Calculated properties

When BaCrSn2F8 (P-1, triclinic) is calculated with r2SCAN+U+rVV10, the stiffness matrix element C24 is 6.9 GPa, the stiffness matrix element C25 is -4.7 GPa, the stiffness matrix element C26 is -4.7 GPa, the stiffness matrix element C34 is 18.0 GPa, the stiffness matrix element C35 is 3.5 GPa and the stiffness matrix element C36 is 5.1 GPa.
When Bi3S3O2 (I4/mmm, tetragonal) is calculated with rVV10, the volume is 21.6 Å³ per atom. Experimentally, Bi3S3O2 (I4/mmm) has a volume of 20.31 Å³/atom (diffraction).